DFT results

SnSc₆Te₁₀ [R-3m], under biaxial strain of +3% in the (0001) plane by rVV10 -> calculated smallest valence-to-conduction band gap at the same k-point 0.665 eV
TaNO [I41md] by LC-ωPBE -> calculated smallest valence-to-conduction band gap at the same k-point 8.200 eV [lab value: TaNO (C2/m): smallest direct gap = 2.59 eV (powder, optical)]
Mg2Cu3SbO6 [R-3c] by N12-SX -> calculated smallest valence-to-conduction band gap at the same k-point 2.526 eV
HfSiO₄ [P4/nbm] by HISS+SOC -> calculated smallest valence-to-conduction band gap at the same k-point 6.714 eV